DFT results

Formula  Space group  Case  Functional  Remark  Result  measured
rhombohedral BaTiO3  R3m  temperature: 300, bands: hse06, carriers: holes, doping: 19  strained cells' stresses (r²SCAN)  -  longitudinal modulus, as AMSET was given it 184 GPa  -
orthorhombic BeIn2F4 (beryllium indium fluoride)  Pnma  -  r²SCAN with independent particles and HSE06's gap, at long wavelengths  -  long-wave birefringence by independent particles 0.154; long-wave refractive index by independent particles 1.95  -
L12 Pt3Zn  Pm-3m  -  r²SCAN  -  energy of formation -0.4 eV per atom  -
SrTiO3  P4mm  -  r²SCAN  without LO-TO splitting  top optical phonon 551 cm⁻¹  SrTiO3 (cubic perovskite, Pm-3m): highest zone-centre phonon = 546 cm⁻¹ (earlier experimental reports)
Al2PSb  R-3m  -  r²SCAN  -  density of states within about 0.2 eV of the Fermi level 0.332 states/eV per atom; mean Fermi velocity 8.929 10⁵ m/s; Drude plasma energy (mean over directions) 6.410 eV; Drude plasma energy (in the basal plane) 6.715 eV; Drude plasma energy (along c) 5.752 eV; resistivity times mean free path, ρλ (mean over directions) 12.26 10⁻¹⁶ Ω m²  -
D022 VAl3  I4/mmm  -  GGA-PBE  doubtful  density of states within about 0.2 eV of the Fermi level 0.199 states/eV per atom  -
rhombohedral KO3Br  R3m  -  GGA-PBE  -  static permittivity 7  static permittivity = 7.3 (295 K, dielectric measurement at 2 MHz)
trigonal TaSiC2  P3m1  -  GGA-PBE  -  density of states within about 0.2 eV of the Fermi level 0.488 states/eV per atom; mean Fermi velocity 3.303 10⁵ m/s; Drude plasma energy (mean over directions) 3.784 eV; Drude plasma energy (in the basal plane) 3.713 eV; Drude plasma energy (along c) 3.921 eV; resistivity times mean free path, ρλ (mean over directions) 14.03 10⁻¹⁶ Ω m²  -
hexagonal ordered Mg0.5Zn0.5O  P-6m2  -3% biaxial strain parallel to (0001), zero out-of-plane strain  r²SCAN+D3(BJ)  -  calculated smallest direct gap 2.688 eV  Mg0.5Zn0.5O (alloy, P63mc): band gap = 4.5 eV (film)
triclinic LaLiSi2S6  P1  -  r²SCAN  -  net moment 0.0 μB per atom  -
TiPtSiGe  Pm  1 + 1 superlattice  GGA-PBE  -  density of states within about 0.4 eV of the Fermi level 0.429 states/eV per atom  -
hexagonal K3P (potassium phosphide)  P6_3/mmc  -  r²SCAN  -  electronic permittivity by r2SCAN 5.78  -
triclinic PdCrF6 (palladium chromium fluoride)  P-1  -  r²SCAN+U  -  energy above competing phases 42 meV/atom  -
fluorite CdF2  -  +1.6% equibiaxial strain in (001)  LDA  -  volume 13 Å³ per atom  unstrained CdF2 (Fm-3m): volume = 13.03 Å³/atom (diffraction)
trigonal Sc2RhBr2 (scandium rhodium bromide)  P-3m1  -  r²SCAN+rVV10  -  largest atomic moment 0.12 μB; magnetisation 0.05 T; size of the spin polarisation at Fermi level 44 %; lead of parallel spins over the best other order 8 meV per magnetic atom  -
BiSnTe4  P-3m1  -  r²SCAN+rVV10  -  density 6.88 g/cm³; energy above competing phases 45 meV/atom; cohesive energy 2.84 eV/atom; states at Fermi level 0.02 per eV per atom  -
rock-salt ScSb  -  -  MACE-MPA-0 (machine-learned potential)  -  volume 26 Å³ per atom  volume = 25.14 Å³/atom (diffraction)
CaAu5  F-43m  -  SCAN  doubtful: it includes the strain energy of another functional's geometry  energy of formation -0.5 eV per atom  -
monoclinic YIn3Cl6 (yttrium indium chloride)  P2_1  gap: G0W0, wavelength: 589, thickness: 500  r²SCAN+rVV10 with independent particles and G0W0's gap  -  spread of the onset of absorption between polarisations 0.23 eV; absorption coefficient at 589 nm 0.00 per μm; electronic permittivity by independent particles 3.85; Abbe number 22.7  -
orthorhombic K2BrClF2  Cmcm  -  r²SCAN+rVV10  -  highest vibration at Γ, without the longitudinal shift 343 cm⁻¹; strongest Raman line between 120 and 400 cm⁻¹ 343 cm⁻¹; scattering efficiency of the strongest Raman line between 120 and 400 cm⁻¹ 699.5 10⁻⁹ per cm and steradian; scattering efficiency of all the Raman lines between 120 and 400 cm⁻¹, longitudinal ones aside 1031.6 10⁻⁹ per cm and steradian; share of the strongest Raman line between 120 and 400 cm⁻¹ in the spectrum's area 51 %  -
CaC2-type CaO2  -  -  GGA-PBE  doubtful  lowest optical phonon at the zone centre (negative if imaginary) 30.29 cm⁻¹  -
trigonal In2GaN3 (indium gallium nitride)  P-3m1  -  GGA-PBEsol  without LO-TO splitting  top optical phonon 558 cm⁻¹  -
tetragonal Gd2PdPt3Ge4 (gadolinium palladium platinum germanide)  P-4m2  -  r²SCAN  -  largest atomic moment 7.11 μB; magnetisation 0.00 T; size of the spin polarisation at Fermi level 0.0 %; lead of parallel spins over the best other order -5 meV per magnetic atom  -
cubic ScNi2In intermetallic  Fm-3m  -  LDA  -  density of states within about 0.2 eV of the Fermi level 0.585 states/eV per atom; mean Fermi velocity 5.020 10⁵ m/s  -